{"compound": "CuCo3N", "space_group": "Pm-3m, No. 221", "method": "DFT (PBE)", "largest atomic magnetic moment [Bohr magnetons]": 1.31, "magnetic polarization J [T]": 0.95, "absolute value of the spin polarization at EF [%]": 77, "E(lowest non-FM order) − E(FM) [meV per magnetic atom]": 40}
{"compound": "MnNiSi", "space_group": "P-62m", "method": "r2SCAN+rVV10", "remark": "the magnetic order is undecided", "largest atomic magnetic moment [Bohr magnetons]": 3.27, "magnetic polarization J [T]": 1.06, "absolute value of the spin polarization at EF [%]": 18, "E(lowest non-FM order) − E(FM) [meV per magnetic atom]": 3, "experiment": "MnNiSi (Pnma): net moment = 0.873 μB/atom"}
{"compound": "SrBiFe2O6", "space_group": "R-3", "method": "r2SCAN meta-GGA", "largest atomic magnetic moment [Bohr magnetons]": 3.73, "magnetic polarization J [T]": 0.40, "E(lowest non-FM order) − E(FM) [meV per magnetic atom]": -104}
{"compound": "Ba2NiWO6", "space_group": "P-3m1", "method": "r2SCAN+U", "largest atomic magnetic moment [Bohr magnetons]": 1.61, "magnetic polarization J [T]": 0.00, "E(lowest non-FM order) − E(FM) [meV per magnetic atom]": -1, "experiment": "Ba2NiWO6 (perovskite, Fm-3m): ordered moment = 2.3 μB (for Ni, neutron diffraction)"}
{"compound": "nickel orthotellurate (Ni3TeO6)", "space_group": "P1, No. 1", "method": "r2SCAN+U", "remark": "the magnetic order is undecided", "largest atomic magnetic moment [Bohr magnetons]": 1.71, "magnetic polarization J [T]": 0.11, "E(lowest non-FM order) − E(FM) [meV per magnetic atom]": -6, "experiment": "Ni3TeO6 (R3): ordered moment = 1.93 μB (for Ni, taken as equal on the three Ni sites, at 1.5 K, by neutron diffraction, on a powder)"}
{"compound": "CsZr3RuSb3", "space_group": "P63/m", "method": "r2SCAN+rVV10", "remark": "the magnetic order is undecided", "largest atomic magnetic moment [Bohr magnetons]": 0.13, "magnetic polarization J [T]": 0.03, "absolute value of the spin polarization at EF [%]": 34, "E(lowest non-FM order) − E(FM) [meV per magnetic atom]": 0.0}
{"compound": "Fe2PO4F3", "space_group": "Ima2, No. 46", "method": "DFT (PBE)", "largest atomic magnetic moment [Bohr magnetons]": 3.66, "magnetic polarization J [T]": 0.00, "E(lowest non-FM order) − E(FM) [meV per magnetic atom]": -117.8}
{"compound": "CrFeBr6", "space_group": "Fdd2, No. 43", "method": "r2SCAN+rVV10", "largest atomic magnetic moment [Bohr magnetons]": 3.91, "magnetic polarization J [T]": 0.11, "E(lowest non-FM order) − E(FM) [meV per magnetic atom]": -29}